{"compound": "ZrPd₂ intermetallic", "space_group": "I4/mmm, no. 139", "method": "PBEsol", "min. optical phonon freq. at Γ (imag. as negative) [1/cm]": 133.4, "average linear thermal expansion coefficient at room temperature [ppm/°C]": 10.21, "CTE perpendicular to c at room temperature [ppm/°C]": 9.524, "linear thermal expansivity along c at room temperature [ppm/°C]": 11.58, "average Grüneisen parameter at room temperature": 2.157, "Cp at room temperature [J/(mol K)]": 74.73}
{"compound": "half-Heusler ScNiSb", "space_group": "F4̄3m, no. 216", "method": "PBEsol", "min. optical phonon freq. at Γ (imag. as negative) [1/cm]": 204.5, "average linear thermal expansion coefficient at room temperature [ppm/°C]": 9.747, "average Grüneisen parameter at room temperature": 1.597, "Cp at room temperature [J/(mol K)]": 70.65, "S at 298.15 K [J/(mol K)]": 89.85}
{"compound": "indium trifluoride (InF3)", "space_group": "R3̄c, no. 167", "method": "PBEsol", "min. optical phonon freq. at Γ (imag. as negative) [1/cm]": 109.9, "average linear thermal expansion coefficient at room temperature [ppm/°C]": 26.63, "CTE perpendicular to c at room temperature [ppm/°C]": 43.96, "linear thermal expansivity along c at room temperature [ppm/°C]": -8.040, "average Grüneisen parameter at room temperature": 0.470, "Cp at room temperature [J/(mol K)]": 86.68, "experiment": "heat capacity 92 J/(mol K) (298 K)"}
{"compound": "half-Heusler ScPtSb", "space_group": "F4̄3m, no. 216", "method": "PET-OMAD-S (machine-learned potential)", "min. optical phonon freq. at Γ (imag. as negative) [1/cm]": 152.4, "average linear thermal expansion coefficient at room temperature [ppm/°C]": 8.562, "average Grüneisen parameter at room temperature": 1.544, "Cp at room temperature [J/(mol K)]": 71.79, "S at 298.15 K [J/(mol K)]": 105.51}
{"compound": "epsilon-titanium(II) hydride (TiH2)", "method": "PBEsol", "min. optical phonon freq. at Γ (imag. as negative) [1/cm]": 1145, "average linear thermal expansion coefficient at room temperature [ppm/°C]": 5.467, "average Grüneisen parameter at room temperature": 1.116, "Cp at room temperature [J/(mol K)]": 27.777, "S at 298.15 K [J/(mol K)]": 27.042, "experiment": "heat capacity 30.3 J/(mol K) (298.15 K), standard entropy 29.7 J/(mol K) (298.15 K); TiH2 (Fm-3m): linear thermal expansion coefficient 12.53 10⁻⁶/K (powder, 303 to 673 K, in-situ EXAFS)"}
{"compound": "cubic nickel diphosphide (NiP2)", "method": "PET-OMAD-S (machine-learned potential)", "min. optical phonon freq. at Γ (imag. as negative) [1/cm]": 147.8, "average linear thermal expansion coefficient at room temperature [ppm/°C]": 8.621, "average Grüneisen parameter at room temperature": 1.576, "Cp at room temperature [J/(mol K)]": 63.51, "S at 298.15 K [J/(mol K)]": 59.94, "experiment": "heat capacity 66.96 J/(mol K) (cubic pyrite type, ceramic, 303.64 K, calorimetry with 4He cooling); NiP2 (C2/c): standard entropy 73.3 J/(mol K) (298 K)"}
{"compound": "WC-type vanadium(III) nitride (VN)", "method": "PBEsol", "min. optical phonon freq. at Γ (imag. as negative) [1/cm]": 578.5, "average linear thermal expansion coefficient at room temperature [ppm/°C]": 4.451, "CTE perpendicular to c at room temperature [ppm/°C]": 4.887, "linear thermal expansivity along c at room temperature [ppm/°C]": 3.581, "average Grüneisen parameter at room temperature": 1.486, "Cp at room temperature [J/(mol K)]": 32.74, "experiment": "VN (B1, Fm-3m): linear thermal expansion coefficient 9.2 10⁻⁶/K; VN (Fm-3m): linear thermal expansion coefficient 8.1 10⁻⁶/K (293 to 1373 K, porosity 4.5%); VN (fcc, Fm-3m): linear thermal expansion coefficient 8.1 10⁻⁶/K; VN (rock salt, Fm-3m): heat capacity 38 J/(mol K)"}
{"compound": "WMoSi4", "space_group": "P4/mmm", "method": "PBEsol", "min. optical phonon freq. at Γ (imag. as negative) [1/cm]": 163.3, "average linear thermal expansion coefficient at room temperature [ppm/°C]": 6.535, "CTE perpendicular to c at room temperature [ppm/°C]": 6.220, "linear thermal expansivity along c at room temperature [ppm/°C]": 7.167, "average Grüneisen parameter at room temperature": 1.670, "Cp at room temperature [J/(mol K)]": 129.00}
{"compound": "half-Heusler ScPdSb", "method": "PBEsol", "min. optical phonon freq. at Γ (imag. as negative) [1/cm]": 173.1, "average linear thermal expansion coefficient at room temperature [ppm/°C]": 9.553, "average Grüneisen parameter at room temperature": 1.698, "Cp at room temperature [J/(mol K)]": 71.85, "S at 298.15 K [J/(mol K)]": 100.83}
{"compound": "rhombohedral elemental antimony (Sb)", "space_group": "R3̄m, no. 166", "system": "P = 1 GPa", "method": "PBEsol", "min. optical phonon freq. at Γ (imag. as negative) [1/cm]": 81.67, "average linear thermal expansion coefficient at room temperature [ppm/°C]": 9.152, "average Grüneisen parameter at room temperature": 0.956, "Cp at room temperature [J/(mol K)]": 24.75, "S at 298.15 K [J/(mol K)]": 45.60, "experiment": "Sb (R-3m) at ambient pressure: standard entropy 45.7 J/(mol K) (298.15 K, evaluated compilation); Sb (rhombohedral, R-3m) at ambient pressure: linear thermal expansion coefficient 11 10⁻⁶/K (298 K), heat capacity 25.4 J/(mol K); Sb (trigonal, R-3m) at ambient pressure: Grüneisen parameter 0.92 (298 K)"}
{"compound": "beta-plumbous fluoride (PbF2)", "system": "P = 5 GPa", "method": "PET-OMAD-S (machine-learned potential)", "min. optical phonon freq. at Γ (imag. as negative) [1/cm]": 142.2, "average linear thermal expansion coefficient at room temperature [ppm/°C]": 18.05, "average Grüneisen parameter at room temperature": 2.148, "Cp at room temperature [J/(mol K)]": 72.54, "S at 298.15 K [J/(mol K)]": 103.98, "experiment": "PbF2 (Fm-3m) at ambient pressure: linear thermal expansion coefficient 28.5 10⁻⁶/K (300 K); PbF2 (beta, Fm-3m) at ambient pressure: standard entropy 114.4 J/(mol K) (298.15 K); PbF2 (fluorite, Fm-3m) at ambient pressure: Grüneisen parameter 2.08 (thermal expansion data), heat capacity 74.28 J/(mol K) (300 K)"}
{"compound": "hafnium zirconium carbide (HfZr₂C₃)", "space_group": "I4/mmm, no. 139", "method": "PET-OMAD-S (machine-learned potential)", "min. optical phonon freq. at Γ (imag. as negative) [1/cm]": 133.7, "average linear thermal expansion coefficient at room temperature [ppm/°C]": 4.495, "average Grüneisen parameter at room temperature": 1.212, "Cp at room temperature [J/(mol K)]": 115.38, "S at 298.15 K [J/(mol K)]": 114.24}
{"compound": "alpha-AgGaO2", "space_group": "R-3m", "method": "PET-OMAD-S (machine-learned potential)", "min. optical phonon freq. at Γ (imag. as negative) [1/cm]": 80.09, "average linear thermal expansion coefficient at room temperature [ppm/°C]": 9.150, "CTE perpendicular to c at room temperature [ppm/°C]": 11.67, "linear thermal expansivity along c at room temperature [ppm/°C]": 4.113, "average Grüneisen parameter at room temperature": 1.410, "Cp at room temperature [J/(mol K)]": 81.16}
{"compound": "pyrite-type ruthenium diselenide (RuSe2)", "method": "PBEsol", "min. optical phonon freq. at Γ (imag. as negative) [1/cm]": 135.0, "average linear thermal expansion coefficient at room temperature [ppm/°C]": 6.932, "average Grüneisen parameter at room temperature": 1.532, "Cp at room temperature [J/(mol K)]": 69.12, "S at 298.15 K [J/(mol K)]": 80.37, "experiment": "linear thermal expansion coefficient 8.87 10⁻⁶/K (powder, 298 K, X-ray diffraction), heat capacity 69.96 J/(mol K) (powder, 298.15 K, adiabatic calorimetry), standard entropy 80.8 J/(mol K) (298 K)"}
{"compound": "InBP₂", "space_group": "R3m, no. 160", "method": "PBEsol", "min. optical phonon freq. at Γ (imag. as negative) [1/cm]": 81.14, "average linear thermal expansion coefficient at room temperature [ppm/°C]": 5.025, "CTE perpendicular to c at room temperature [ppm/°C]": 5.040, "linear thermal expansivity along c at room temperature [ppm/°C]": 4.995, "average Grüneisen parameter at room temperature": 0.643, "Cp at room temperature [J/(mol K)]": 82.20}
{"compound": "AuCu3-type YIn₃", "space_group": "Pm3̄m, no. 221", "method": "PBEsol", "min. optical phonon freq. at Γ (imag. as negative) [1/cm]": 95.85, "average linear thermal expansion coefficient at room temperature [ppm/°C]": 17.36, "average Grüneisen parameter at room temperature": 1.903, "Cp at room temperature [J/(mol K)]": 101.64, "S at 298.15 K [J/(mol K)]": 176.64, "experiment": "linear thermal expansion coefficient 18.2 10⁻⁶/K (293 K, X-ray diffraction)"}